{"formula": "BeSe", "sg": "P42/mnm", "case": "-1% uniaxial strain along [001]", "xc": "SCAN", "E(ε) − E(0) [meV per atom]": 0.849, "uniaxial normal stress (compression negative) [GPa]": -1.508}
{"formula": "triclinic C17H15BF2N2O2", "sg": "P-1", "xc": "HSE06", "calculated smallest direct gap [eV]": 2.53, "calculated band gap including spin-orbit coupling [eV]": 2.53}
{"formula": "ScV2Ge", "sg": "P42/n", "xc": "r2SCAN", "heat of formation [eV atom⁻¹]": -0.3}
{"formula": "tetragonal Ni4Si", "sg": "I4/m", "xc": "r2SCAN", "reflectivity for light of wavelength 450 nm [%]": 56, "reflectivity for light of wavelength 550 nm [%]": 60, "reflectivity for light of wavelength 633 nm [%]": 65, "reflectivity for light of wavelength 650 nm [%]": 66}
{"formula": "tetragonal InFeTeO6", "sg": "P4_2nm", "xc": "r2SCAN+U", "maximum local spin magnetic moment μ_spin within a sphere [μ_B]": 4.05, "stabilization energy of the best altermagnetic state over the best competing magnetic state [meV per magnetic atom]": -9.5}
{"formula": "rhombohedral CuPt2Pd", "sg": "R-3m", "xc": "r2SCAN", "Cu NQCC (absolute value) [MHz]": 11.7, "highest nuclear quadrupole resonance frequency of copper [MHz]": 5.85}
{"formula": "orthorhombic ScTeS", "sg": "Cmcm", "xc": "PBEsol+SOC", "electron–phonon mass-enhancement parameter λ": 0.32, "relative contribution of the three lowest phonon branches to λ [%]": 32, "superconducting critical temperature Tc [K]": 0.00, "anisotropic superconducting transition temperature [K]": 0.00, "electronic specific heat coefficient γ including electron-phonon enhancement [mJ/(K² mol of formula units)]": 3.0, "Fermi-level density of states g(EF) summed over spin [per eV per atom]": 0.32}
{"formula": "LiAlCr3VO8", "sg": "R3m", "xc": "r2SCAN+U", "incompressibility [GPa]": 176}
{"formula": "La15Ge9O", "sg": "P63mc", "xc": "r2SCAN", "total magnetic moment per atom [μB/atom]": 0.1}
{"formula": "monoclinic tetrathiafulvalene (C6H4S4)", "experiment": "volume 14.38 Å³/atom (290 K, diffraction)", "xc": "r2SCAN+rVV10", "volume per atom [A^3/atom]": 13}
{"formula": "triclinic Ti3Sc4O12", "sg": "P1", "xc": "r2SCAN", "C24 [GPa]": 2.1, "C25 [GPa]": -3.9, "C26 [GPa]": 45.4, "C34 [GPa]": 26.7, "C35 [GPa]": -1.9, "C36 [GPa]": -12.4}
{"formula": "Al(111) (Fm-3m)/Ti3SiC2(0001) (P6_3/mmc) junction", "xc": "r2SCAN+rVV10", "work of separation (WoS) [J m-2]": 3.65, "closest atomic contact across the interface [angstrom]": 2.67, "work function difference (Al minus Ti3SiC2) [eV]": -0.722}
{"formula": "tetragonal Ni4Y2Ge3Sb", "sg": "P-4m2", "xc": "r2SCAN", "4p orbital population per Ge atom (occupied states)": 3.1, "barycentre of the filled part of the Ge 4p band referenced to the Fermi energy [eV]": -3.56, "5s orbital population per Sb atom (occupied states)": 1.5, "barycentre of the filled part of the Sb 5s band referenced to the Fermi energy [eV]": -10.63, "5p orbital population per Sb atom (occupied states)": 3.4, "barycentre of the filled part of the Sb 5p band referenced to the Fermi energy [eV]": -4.62}
{"formula": "tetragonal Ta2SnSrO7", "sg": "I-4m2", "case": "conduction-band electrons", "xc": "HSE06+SOC", "peak thermoelectric power factor per relaxation time at 300 K [×10¹⁰ W/(m K² s)]": 6.0, "peak thermoelectric power factor per relaxation time at 600 K [×10¹⁰ W/(m K² s)]": 16, "peak thermoelectric power factor per relaxation time at 900 K [×10¹⁰ W/(m K² s)]": 28}
{"formula": "orthorhombic BeHI", "sg": "Cmc2_1", "xc": "r2SCAN+rVV10", "electron band mass [m_e]": 0.52}
{"formula": "Gd2MoO3(SeO3)3", "sg": "P-1", "xc": "r2SCAN", "remark": "without LO-TO splitting", "ω_max(Γ) [1/cm]": 937}
{"formula": "rhombohedral BaFe2O7B2", "sg": "R32", "xc": "r2SCAN+SOC", "MAE per unit volume [MJ/m³]": -0.32, "magnetic anisotropy ΔE [meV per magnetic atom]": -0.19}
{"formula": "orthorhombic Zn2Au3La", "sg": "Cmcm", "xc": "r2SCAN", "maximum ρλ over the transport axes [×10⁻¹⁶ Ω m²]": 25.5}
{"formula": "trigonal CaSr2Se3", "sg": "P-3m1", "case": "hole-type charge carriers", "xc": "HSE06+SOC", "peak thermoelectric power factor per relaxation time at 300 K [×10¹⁰ W/(m K² s)]": 5.9, "peak thermoelectric power factor per relaxation time at 600 K [×10¹⁰ W/(m K² s)]": 14}
{"formula": "Co0.44Fe0.38Ta0.11Zr0.07 glass", "xc": "r2SCAN", "remark": "a learned potential made the glass; some cells are partly ordered", "vibrational specific heat (harmonic, T = 500 K) [J/(g K)]": 0.329, "vibrational specific heat (harmonic, T = 600 K) [J/(g K)]": 0.332}
{"formula": "CoSi2(111) (Fm-3m) contact to Ca2Si(100) (Pnma)", "xc": "r2SCAN+rVV10 with HSE06 band edges", "remark": "this method failed a lab check: a barrier's change between two metals on one substrate", "φBn [eV]": 0.662, "φBp [eV]": 0.0143}
{"formula": "triclinic Al22GdO34", "sg": "P-1", "xc": "r2SCAN", "C44 [GPa]": 50.7, "C55 [GPa]": 36.6, "C66 [GPa]": 112, "C14 [GPa]": -18.0, "C15 [GPa]": 5.4, "C16 [GPa]": -8.1}
{"formula": "tetragonal InPt2Mg3", "sg": "P4/mmm", "xc": "SG4", "density of states within about 0.2 eV of the Fermi energy [states/eV per atom]": 0.265, "G_Hill [GPa]": 41.28, "E_Hill [GPa]": 106.1, "C11 [GPa]": 185.3, "C12 [GPa]": 29.78, "C13 [GPa]": 53.10}
{"formula": "triclinic MgCrO4·5H2O", "sg": "P-1", "xc": "HSE06", "calculated smallest direct gap [eV]": 4.61, "calculated band gap including spin-orbit coupling [eV]": 4.56}
{"formula": "cubic PtIrZrMg", "sg": "F-43m", "xc": "r2SCAN", "Fermi-level DOS projected onto Zr 4d orbitals (per eV per Zr atom)": 0.48, "Fermi-level DOS projected onto Ir 5d orbitals (per eV per Ir atom)": 0.50, "Fermi-level DOS projected onto Pt 5d orbitals (per eV per Pt atom)": 0.37}
{"formula": "tetragonal ordered Mg0.25Hg0.25Zn0.5S", "sg": "I-42m", "case": "point defect H_i", "xc": "r2SCAN with HSE06 band edges", "remark": "further charges may be stable", "(−/+) level relative to the valence band maximum [eV]": 2.24, "(−/+) level's depth below the conduction band minimum [eV]": 0.44}
{"formula": "PbSb2O6-type CaSb2O6", "sg": "P-31m", "case": "at 600 K", "xc": "r2SCAN", "median speed of heat-carrying phonons along the lowest-κ direction [km s⁻¹]": 1.7, "median τph (heat carriers, lowest-κ direction) [ps]": 7.3}
{"formula": "monoclinic C2H2N8O3Pb", "sg": "C2/c", "xc": "r2SCAN+rVV10", "hydrostatic pressure coefficient of the energy gap [meV/GPa]": -23.8, "calculated band gap volume deformation potential [eV]": 1.06, "calculated aV (lowest direct gap) [eV]": 0.72, "bulk modulus under hydrostatic loading [GPa]": 44.6}
{"formula": "trigonal Hg3SeTe2", "sg": "P3m1", "case": "point defect Vac_Te^{0} (site 1 of 4), pure-element reservoirs, 36-atom supercell", "xc": "SevenNet-0 (machine-learned potential)", "remark": "doubtful: the cell, or its vacuum, may be too small for this result", "ΔEf [eV]": 1.0}
{"formula": "Zr3TiSn4O12", "sg": "R3m", "xc": "HSE06", "electronic part of the relative permittivity (εel)": 5.27, "lowest zone-center optical phonon frequency [1/cm]": 47, "ω_max(Γ) with LO–TO splitting [1/cm]": 767}
{"formula": "trigonal YLa2O3", "sg": "P-3m1", "xc": "r2SCAN", "high-energy cut-off of the phonon spectrum [meV]": 49}
{"formula": "CaLa3Ga2", "sg": "Pmc21", "xc": "r2SCAN", "heat of formation [eV atom⁻¹]": -0.5}